According to HSE12, Ca3Pd2Ga3Ge (P-62m) (remark: doubtful) has a DOS within ~0.2 eV of E$_{F}$ of 0.266 states/eV per atom.
At the r²SCAN+U level, FeO$_{11}$P$_{3}$ (C2/c) (at a temperature of 300 K) shows an ω at 50% κ$_{ph}$ accumulation (100 nm grains) of 60 cm^-1 and an ω at 90% κ$_{ph}$ accumulation (100 nm grains) of 208 cm^-1.
At the r2SCAN level, Sc2O2(SeO3) (P21/c) (at 600 K) shows a 3rd-order/2nd-order force ratio in percent for thermal displacements with classical statistics of 22, a 4ph percentage of the scattering rate of heat-carrying modes of 24 and a wave-like tunneling share of κ$_{L}$ in percent of 35.
According to r2SCAN, Ce(AsO4)F (Pnma) has a K/G of 2.46, a longitudinal wave speed c$_{L}$ of 5.62 km s⁻¹, a transverse speed of sound of 2.88 km s⁻¹, an average sound velocity of 3.23 km s⁻¹, a Debye temperature θ$_{D}$ of 392 K and a minimal lattice thermal conductivity (k$_{min}$) of 1.1 W/m·K.
At the r2SCAN level, calcite-type indium orthoborate (R-3c) shows a frequency ω of the strongest infrared-active mode of 1239 cm^-1, an intensity of the strongest IR band of 2730 km/mol, a ΣI_IR of 4064 km/mol and an ω$_{LO}$,max of 1389 cm^-1.
At the r²SCAN+rVV10 with HSE06 band edges level, the Ti$_{2}$AlN(0001) [P6$_{3}$/mmc]/Ba$_{3}$P$_{4}$(010) [Fdd2] contact (remark: this method failed a lab check: a barrier's change between two metals on one substrate) shows a Schottky barrier height for electrons of 0.627 eV and a Schottky barrier height for holes of 0.443 eV.
At the r2SCAN level, Y2Ru3Ga (R-3m) shows a bare plasma frequency ω$_{pl}$ of 4.03 eV, a Fermi velocity v$_{F}$ (rms) of 4.31 ×10⁵ m/s, a ρ$_{0}$ × λ of 13.9 ×10⁻¹⁶ Ω m², a minimum unscreened plasma frequency of 3.92 eV, a largest intraband plasma frequency of 4.24 eV and a resistivity × MFP along the best axis of 13.9 ×10⁻¹⁶ Ω m².
According to at 0 K, r²SCAN, chalcopyrite magnesium silicon arsenide has a max. clamped EO coefficient r$_{ij}$ of 3.14 pm/V, a largest clamped electro-optic figure of merit n³r/ε with ε along the field of 7.44 pm/V and a constant-strain EO figure of merit n³r in the most favorable direction of 80.5 pm/V.
According to r2SCAN, LaAgZn2Al (Imm2) has an imaginary part of the dielectric constant due to interband transitions at 0.5 eV of 70, an imaginary part of the dielectric constant due to interband transitions at 0.75 eV of 45, an imaginary part of the dielectric constant due to interband transitions at 1 eV of 36, an imaginary part of the dielectric constant due to interband transitions at 1.25 eV of 22, an imaginary part of the dielectric constant due to interband transitions at 1.5 eV of 20 and an imaginary part of the dielectric constant due to interband transitions at 2 eV of 15.
According to PBE+D3, As$_{2}$LiSn$_{2}$ (R-3m) has a ΔE$_{f}$ of -0.27 eV/atom.
According to HSE06, a random alloy of CuAl0.25In0.75Se2 (I-42d) has a computed band gap with SOC of 1.02 eV and a computed band-gap bowing of 0.38 eV. Experimentally, CuAl0.25In0.75Se2 (alloy, I-42d) has a band gap of 1.2 eV (film, optical transmission).
According to LDA, AsGa$_{2}$Ti$_{6}$ (P-62m) has a DOS within ~0.2 eV of E$_{F}$ of 0.840 states/eV per atom.
According to r2SCAN, As$_{2}$CuPd$_{8}$ (Cm) has a DOS at the Fermi level of 0.44 per eV per atom.
According to r²SCAN+rVV10 shifted to the HSE06 gap, AcK$_{2}$LaTe$_{4}$ (P2/m) has a long-wavelength refractive index of 2.40, a clamped-ion dielectric permittivity ε(∞) of 5.76, a RI at 589 nm of 2.66, a long-wavelength Δn of 0.139, an optical birefringence at 589 nm of 0.225 and a direct optical absorption onset E$_{onset}$ at 1 μm⁻¹ of 2.79 eV.
At the r²SCAN with spin–orbit coupling level, electrons in YSb3S6 (P21/m) (remark: The undoped crystal's own electrons and holes change the coefficient by 10 μV/K or more up to 10¹⁸ per cm³ at 900 K, and the second set's often at heavier doping and lower temperature too. Those values hang on the gap, and on giving electrons and holes the same relaxation time. r2SCAN usually makes a gap too narrow. HSE06 gives these bands a gap of 1.49 eV) shows a maximum power factor per unit relaxation time (PF/τ) at 300 K of 5.5 ×10¹⁰ W/(m K² s), a maximum power factor per unit relaxation time (PF/τ) at 600 K of 10 ×10¹⁰ W/(m K² s) and a maximum power factor per unit relaxation time (PF/τ) at 900 K of 14 ×10¹⁰ W/(m K² s).
According to r²SCAN+rVV10, the (30-1) surface of CdZnTe2 (Cm) (ending in CdZnTe2 over CdZnTe2, from the bulk band edges) has a CBM depth below vacuum of 4.04 eV.
According to r²SCAN with spin–orbit coupling, hole carriers in ordered GeSe$_{0.2}$S$_{0.8}$ (C2/m) (remark: The undoped crystal's own electrons and holes change the coefficient by 10 μV/K or more up to 10¹⁸ per cm³ at 300 K, up to 10¹⁹ at 600 K and up to 10¹⁹ at 900 K, and the second set's often at heavier doping and lower temperature too. Those values hang on the gap, and on giving electrons and holes the same relaxation time. r2SCAN usually makes a gap too narrow. HSE06 gives these bands a gap of 0.14 eV) has a thermopower S with 1e+18 carriers/cm³ at 900 K of 43 uV/K, a thermopower S with 1e+19 carriers/cm³ at 900 K of 75 uV/K and a thermopower S with 1e+20 carriers/cm³ at 900 K of 120 uV/K.
According to r²SCAN+U, cobaltic sulfate (R-3c) has an average Bader charge of Co of 1.91 e, an average Bader charge of S of 4.15 e and an average Bader charge of O of -1.36 e.
At the r²SCAN+rVV10 level, Cs2SeCl6 (Fm-3m) shows an elastic modulus c$_{11}$ of 24.8 GPa, an elastic modulus c$_{12}$ of 11.7 GPa and an elastic modulus c$_{44}$ of 11.3 GPa.
According to r2SCAN, lithium hexafluoroaurate (R-3) has an elastic modulus c$_{15}$ of -0.8 GPa.
According to r2SCAN, a dilute Ru solute in HfGe2 (Cmcm) (remark: it replaces Ge; with a chemical potential of -0.06 eV for the replaced atom) has an enthalpy of solution from the pure element of 0.22 eV.
According to r2SCAN, Sc5Co2Au (I4/mcm) has a mean atomic volume of 18.9 Å3/atom.
At the LDA level, the neutral point defect Ir$_{\mathrm{Ta}}$ in IrO$_{4}$Ta (C2/m) (48-atom cell, chemical potentials of the pure elements) (remark: doubtful: it includes the strain energy of another functional's geometry) shows an E$_{f}$ of 8.62 eV.
According to r²SCAN+rVV10, Bi$_{2}$La$_{4}$Sn (I-42d) has a DOS at the Fermi level of 0.78 per eV per atom.
At the r2SCAN level, ErNiP (P6$_{3}$/mmc) shows a mean atomic volume of 16.3 Å3/atom.
At the r²SCAN+rVV10 level, BaCuErSe$_{3}$ (Cmcm) (at a temperature of 300 K) shows a median heat-carrier speed in the most thermally conductive direction of 1.6 km s⁻¹ and a median phonon lifetime (heat-carrying modes, κ$_{max}$ direction) of 13 ps.
At the r2SCAN level, LaMgSn (Pnma) shows a resistivity × MFP, worst axis of 49.7 ×10⁻¹⁶ Ω m² and a spin polarization of the current of 25 %.
At the r2SCAN level, C$_{3}$N$_{3}$Sn$_{2}$Zr$_{8}$ (P-3m1) shows a 400–700 nm absorption cross section per volume of a sphere in water in the small-particle limit of 17 μm²/μm³ and a 700–1350 nm absorption cross section per volume of a sphere in water in the small-particle limit of 4.9 μm²/μm³.
According to r2SCAN, MgS$_{4}$Ta$_{2}$ (Imm2) (remark: signs depend on the cell's orientation) has a piezoelectric tensor component e$_{15}$ of -0.09 C/m², a piezoelectric tensor component e$_{24}$ of -0.14 C/m², a piezoelectric tensor component e$_{31}$ of -0.24 C/m², a piezoelectric tensor component e$_{32}$ of -0.08 C/m² and a piezoelectric tensor component e$_{33}$ of 0.07 C/m².
At the SevenNet-0 (machine-learned potential) level, TaCo2Al (Fm-3m) (-2.25% uniaxial strain along [110], other dimensions held) shows a lowest Γ-point phonon frequency excluding acoustic modes (imaginary reported as negative) of 78.47 cm^-1.
According to r²SCAN with spin–orbit coupling, CRe$_{2}$Si$_{2}$Th$_{2}$ (C2/m) (remark: The undoped crystal's own electrons and holes change the coefficient by 10 μV/K or more up to 10²¹ per cm³ at 300 K, up to 10²¹ at 600 K and up to 10²¹ at 900 K, and the second set's often at heavier doping and lower temperature too. Those values, of which some even have their sign reversed, hang on the overlap, and on giving electrons and holes the same relaxation time. r2SCAN can close a real gap. HSE06 gives these bands no gap) has an undoped electrical conductivity over relaxation time along the third principal axis at 300 K of 36 ×10¹⁸ per Ω m s, an undoped electrical conductivity over relaxation time along the third principal axis at 600 K of 40 ×10¹⁸ per Ω m s and an undoped electrical conductivity over relaxation time along the third principal axis at 900 K of 45 ×10¹⁸ per Ω m s.
At the r²SCAN+rVV10 level, As$_{4}$BaK$_{5}$Zr (Cc) shows a site-resolved magnetic moment (Zr) of -0.05 Bohr magnetons.